DFT results

Compound	Symmetry	Case	Functional	Remark	Result	measured
Y$_{2}$Ru$_{2}$Ge	#71	-	r2SCAN, from the optical spectrum	-	Drude plasma frequency 3.29 eV	-
ZrTaB$_{8}$	#38	-	r²SCAN	-	crystallographic density D$_{x}$ 6.98 g/cm³; crystal binding energy relative to isolated atoms 6.72 eV per atom; DOS at the Fermi level 0.22 per eV per atom	-
Li6TeO6	R-3	-	PBE	-	cell volume per atom 10.6 Å^3/atom	volume = 9.70 Å³/atom (diffraction)
Cu$_{2}$SiO$_{3}$	#36	-	HSE06	-	calculated direct band gap 3.220 eV	-
Ta	Im-3m	+3% biaxial strain in the (001) plane	PBEsol	doubtful	E$_{strain}$ 21.20 meV/atom	-
β-tin	-	+0.8% biaxial strain in the (001) plane	PBEsol	-	lowest zone-center optical phonon frequency (negative if imaginary) 42.33 cm^-1; phonon-limited in-plane resistivity ρ$_{ab}$ at 300 K 8.733 uOhm cm; phonon-induced electrical resistivity in the c direction at 300 K 13.36 uOhm cm; e-ph coupling constant 0.767; electronic mean free path ℓ at 300 K 9.014 nm	unstrained Sn (I41/amd): electron–phonon coupling constant = 0.72 (tunnelling); unstrained Sn (tetragonal, I41/amd): resistivity = 9.9 μΩ cm (single crystal, in the basal plane, 293 K), resistivity = 13.13 μΩ cm (single crystal, along c, 273 K)
α-thorium disilicide	-	-	r2SCAN+rVV10	-	cell volume per atom 20.4 Å^3/atom	volume = 20.35 Å³/atom (diffraction)
chromium dioxide	#60	-	r²SCAN	-	calculated bandgap 0.00 eV	-
In$_{3}$P$_{2}$Sb	#44	-	PET-OMat-S (machine-learned potential)	without LO-TO splitting	ω$_{max}$(Γ) 300 cm^-1	In3P2Sb (alloy, F-43m): highest zone-centre phonon = 295 cm⁻¹ (film, room-temperature Raman scattering)
CaGe2O5	Pbam	-	r²SCAN	-	m$_{h}$* along the heaviest direction 24.14 m₀; VB1–VB2 splitting at the VBM 0.11 eV; smallest splitting between the lowest and next conduction bands near the conduction band minimum 2.06 eV; minimum splitting between the top two valence bands near the VBM 0.00 eV; splitting between the spin-up and spin-down conduction band minima 0.00 eV; energy separation between the VBM and the opposite-spin valence band edge 0.00 eV	-
δ-titanium nitride	-	at 3 GPa	SevenNet-0 (machine-learned potential)	-	cell volume per atom 9.5 Å^3/atom	TiN (Fm-3m) at ambient pressure: volume = 9.51 Å³/atom (diffraction)
BiSbSTe$_{2}$	#160	2D sheet, 1 layer	PET-MAD-S 1.6+D3(BJ) (machine-learned potential)	-	cleavage energy 0.38 J/m²	-